First-principles data

r²SCAN+U gives delafossite CoPdO2 (R-3m) an absolute value of eQV_zz/h at the oxygen nucleus of 2.17 MHz and a position of the highest-frequency peak in the oxygen NQR spectrum of 0.650 MHz.
r²SCAN+U gives Sr2FeO3F (P4/nmm) a pressure shift rate of the highest-frequency vibrational mode of 5.0 cm-1/GPa, a γ_i of the highest-frequency mode of 0.87, a lowest mode Grüneisen constant from 50 cm-1 upwards of 0.63 and a bulk modulus of 109 GPa.
r²SCAN gives Ti2W (P-3m1) a maximum local magnetic moment of 0.44 Bohr magnetons, a μ_0M_s of 0.00 T, an absolute value of the spin polarization at E_F of 0.00 % and an energy of the lowest non-ferromagnetic order relative to the ferromagnetic state of -10 meV per magnetic atom.
r²SCAN predicts that Rb2NbOF5 (I4mm) has an in-plane (ab) electron effective mass of 13 m_e.
r²SCAN predicts that ordered Cd0.25Zn0.75O (Pmn21) has a valence-band separation E_v1 − E_v2 of 0.00 eV.
r²SCAN+rVV10 predicts that C5H5CdCl3N4 (P21/c) has a hole effective mass along [001] of 3.5 m_e and a hole effective mass along b of 7.3 m_e.
r²SCAN+rVV10 predicts that C18H16N2O2S2 (P-1) has a mean Bader effective charge Q_B of C of 0.20 e, a mean Bader effective charge Q_B of H of 0.06 e, a mean Bader effective charge Q_B of O of -1.12 e, a mean Bader effective charge Q_B of N of -1.22 e and a mean Bader effective charge Q_B of S of 0.08 e.
HSE06 gives CsMnICl6 (C2) a max abs(m) in Mn atomic spheres of 3.70 Bohr magnetons, a max abs(m) in I atomic spheres of 0.32 Bohr magnetons and a max abs(m) in Cl atomic spheres of 0.11 Bohr magnetons.
r²SCAN+rVV10 with HSE06 band edges gives the MgTe(11-20) [P63mc]/Sr2Ge(001) [Pnma] interface a valence band offset (MgTe relative to Sr2Ge) of -2.66 eV and a conduction band offset (MgTe relative to Sr2Ge) of -0.329 eV.
r²SCAN gives Ca3In2P4 (C2/c) an elastic stiffness C44 of 28.1 GPa, an elastic stiffness C55 of 33.5 GPa, an elastic stiffness C66 of 37.7 GPa, an elastic stiffness C15 of -2.4 GPa, an elastic stiffness C25 of -2.6 GPa and an elastic stiffness C35 of -10.7 GPa.
r²SCAN gives the (010) surface plane of Pd4CuSn (C2/m) (film thickness 4.3 Å) a γ_surf of 1.6 J/m².
r²SCAN+U gives CdNiPt2O6 (Cmmm) a total magnetic moment per atom of 0.0 μB/atom.
r²SCAN gives Sc4RuAl (C2/c) a d_NN(Sc–Ru) of 2.59 Å and a d_NN(Sc–Al) of 2.94 Å.
r²SCAN with HSE06 band edges gives interstitial S in Zn3Se2S (Cc) (in the growth that favours it most) (remark: further charges may be stable) a defect formation energy of the 0 charge state for E_F at the valence band edge of 2.47 eV and a defect formation energy of the -2 charge state for E_F at the valence band edge of 7.80 eV.
r²SCAN gives a Vac_Ca[0] center (5-fold site) in Ca2MnGe2 (C2/m) (supercell size: 30 atoms, reference: pure elements) an E_f of 2.5 eV.
r²SCAN gives Pa7Tl (Fm-3m) a calculated E_g of 0.0 eV.
r²SCAN gives Sc2AuAlC (P4/mmm) a mean Bader effective charge Q_B of Sc of 1.65 e, a mean Bader effective charge Q_B of Au of -2.16 e, a mean Bader effective charge Q_B of Al of 1.69 e and a mean Bader effective charge Q_B of C of -2.84 e.
r²SCAN gives a random solid solution of Ta5Si2.25Ge0.75 (I4/mcm) an atomic volume of 16 A^3/atom.
r²SCAN gives CuGaSeS (I212121) (remark: signs depend on the cell's orientation) an e14 component of the piezoelectric stress tensor of 0.03 C m⁻², an e25 component of the piezoelectric stress tensor of 0.00 C m⁻² and an e36 component of the piezoelectric stress tensor of 0.03 C m⁻².
r²SCAN + SOC predicts that CoPt5 (C2/m) has a spin-only magnetisation of 0.51 T.
r²SCAN predicts that a nearest-neighbor Vac_Ge–F_i pair in zinc-blende Si0.5Ge0.5 (modeled as an ordered alloy) (remark: v_Ge–F_i can rearrange into a lower defect; v_Ge(0) can rearrange into a lower defect; F_i can rearrange into a lower defect) has an E_bind (Vac_Ge[0] + F_i[−] → (Vac_Ge–F_i)[−], positive = bound) of 2.64 eV.
HSE06 predicts that K2Zn3Se4 (Ibam) has a calculated E_g of 3.1 eV. Experiment gives K2Zn3Se4 (P2/c) a band gap of 3.0 eV (powder, diffuse reflectance).
r²SCAN+rVV10 shifted to the HSE06 gap gives Rb2AgAu3I8 (C2/c) a calculated absorption threshold measured from the band-gap energy of 0.00 eV, a direct absorption edge (α = 10 μm⁻¹) of 1.29 eV, a coefficient of direct absorption for 589 nm light of 30 per μm and an ideal solar cell efficiency for a 0.5 μm thick absorber with direct absorption only of 33.3 %.
r²SCAN+rVV10 predicts that a random solid solution of Hf0.1Zr0.9S3 (P21/m) has an enthalpy of formation of -1.4 eV atom⁻¹.